Calculated properties

formula & space group & system & method & remark & result & measured \\
\hline
low cristobalite (SiO2) & - & - & rev-vdW-DF2 & - & shear modulus (VRH average) 40.52 GPa; modulus of elasticity (Hill average) 76.87 GPa; second-order elastic constant C11 84.37 GPa; second-order elastic constant C12 3.97 GPa; second-order elastic constant C13 0.64 GPa & shear modulus 39.1 GPa (low cristobalite), Young's modulus 65 GPa (low cristobalite, 296 K), C11 59.4 GPa (single crystal, Brillouin scattering), C12 3.8 GPa (single crystal, Brillouin scattering), C13 -4.4 GPa (Brillouin scattering) \\
Er1 Ga1 Zn1 & P6_3mc, #186 & - & r²SCAN & - & mean net atomic charge of Er from Bader analysis 1.51 e; mean net atomic charge of Zn from Bader analysis -0.58 e; mean net atomic charge of Ga from Bader analysis -0.93 e & - \\
C3HI2NS & P2_1/c, #14 & - & HSE & - & calculated energy band gap 3.83 eV & - \\
NaBa3TaO6 & R-3c & F on O's site & r2SCAN with HSE06 band edges & further charges may be stable & (+/0) charge transition level above the VBM 4.58 eV; (+/0) charge transition level below the CBM 0.35 eV & - \\
Al2 Cu5 Sc1 & P4/mmm, #123 & - & r²SCAN & - & N_3d(EF) of Sc in states/(eV·Sc atom) 0.83; N_3d(EF) of Cu in states/(eV·Cu atom) 0.10; N_3p(EF) of Al in states/(eV·Al atom) 0.37 & - \\
MgLa2HfO6 & R-3 & - & BEEF-vdW & doubtful: it includes the strain energy of another functional's geometry & ΔHf -3.44 eV atom⁻¹ & - \\
O9 Ra3 Sc4 & R-3m, #166 & - & r²SCAN & - & mean atomic volume 14.8 Å3/atom & - \\
C10H10O4Te2 & P-1, #2 & at p = 0.5 GPa & HSE06+D3 & - & a-axis lattice constant 5.555 angstrom; b lattice parameter 6.696 angstrom; c-axis length 8.340 angstrom; calculated density 2.587 g/cc; ⟨dNN⟩ 1.198 angstrom; min. Te–1NN distance 2.099 angstrom & - \\
Cs3PCl7 & P4/mbm & - & r2SCAN+rVV10 & - & ΔE to next VB (same spin) 0.00 eV & - \\
bismuthinite (Bi2S3) & Pnma & P on S's site, site 4c at 0.05 0.25 0.63, in the growth that favours it most & r2SCAN+rVV10 with HSE06 band edges & - & formation energy (charge +3, Fermi level at VBM) -1.90 eV; formation energy (charge +2, Fermi level at VBM) -0.27 eV; formation energy (charge +1, Fermi level at VBM) 0.28 eV; formation energy (charge 0, Fermi level at VBM) 1.81 eV; formation energy (charge -1, Fermi level at VBM) 2.00 eV & - \\
Pt1 Pu1 & Cmcm, #63 & - & HSE & - & near-Fermi-level density of states (DOS, window half-width ≈ 0.2 eV) 0.498 states/eV per atom; spin polarization ratio near the Fermi energy 16.51 %; largest local spin magnetic moment μ_spin 4.822 Bohr magnetons & - \\
F5 Np1 Rb1 & C2/c, #15 & - & r2SCAN shifted to the HSE06 gap & - & refractive index nc at 589 nm 1.37; refractive index at 589 nm for light polarized along b 1.41; refractive index at 589 nm normal to the bc plane 1.41 & - \\
Br2 Cl6 Tl3 W1 & P-1, #2 & - & r2SCAN+U+rVV10 shifted to the HSE06 gap & - & n∞ 2.34; high-frequency dielectric constant 5.47; n(589 nm) 2.23; zero-frequency electronic birefringence Δn(0) 0.176; birefringence (λ = 589 nm) 0.359; absorption threshold for vertical transitions at α = 1 μm⁻¹ 1.10 eV & - \\
C16H8BrClF3NO & P-1 & - & r2SCAN+rVV10 & - & E(VB) − E(VB−1) 0.16 eV & - \\
ordered VW0.5Mo0.5 & Fm-3m, #225 & at p = 1.5 GPa & GGA-PBEsol & without LO-TO splitting & highest optical phonon frequency at Γ 298 cm-1 & - \\
ilmenite-type ZnTiO3 & - & - & r²SCAN & - & a-axis lattice constant 5.071 angstrom; c-axis length 13.87 angstrom; calculated density 5.199 g/cc; ⟨dNN⟩ 1.900 angstrom; shortest Zn nearest-neighbor distance 2.019 angstrom & a = 5.079, c = 13.927 Å (ilmenite), density 5.16 g/cm³ \\
thiogallate-type CdAl2S4 & - & - & r2SCAN+rVV10 & - & rigidity modulus 23 GPa; Young's modulus (Y) 60 GPa & - \\
pyrite-type NiP2 & - & - & PET-MAD-S 1.6 (machine-learned potential) & - & mean atomic volume 13.5 Å3/atom & NiP2 (C2/c): volume 14.50 Å³/atom (diffraction) \\
Sr3BiN(110) with an AlInAs2(100) [zincblende (110)] overlayer & - & - & r2SCAN+rVV10 with HSE06 band edges & - & valence band discontinuity ΔEv (positive if higher in AlInAs2) -1.04 eV; conduction band discontinuity ΔEc (positive if higher in AlInAs2) -0.371 eV & - \\
Bi1 Cl1 Se1 & P2_1/m, #11 & - & r2SCAN+rVV10 & - & mean atomic volume 29.9 Å3/atom & - \\
Ba4OF6 & P42/nmc & at 300 K & r²SCAN & - & grain-interior phonon thermal conductivity parallel to a at 100 nm grain size 2.7 W/mK; b-axis lattice thermal conductivity of a single 100 nm grain 2.7 W/mK; single-grain lattice thermal conductivity κl (c axis, 100 nm grain) 2.5 W/mK & - \\
Ba4 H6 Na1 O6 Y3 & P2_1/c, #14 & - & r2SCAN+U ΔSCF, scaled to measurement & - & estimated lowest 4f→5d absorption energy of Ce³⁺ 1.49 eV & - \\
BiFe2Si2O9 & P1 & - & r2SCAN+U+rVV10 & - & energy above the convex hull 82 meV atom⁻¹; calculated density 4.97 g/cc; DFT+SOC formation energy -2.097 eV atom⁻¹ & - \\
Ba1 O5 Ti2 & C2/m, #12 & - & r²SCAN & - & mean atomic volume 12.8 Å3/atom & volume 12.68 Å³/atom (diffraction) \\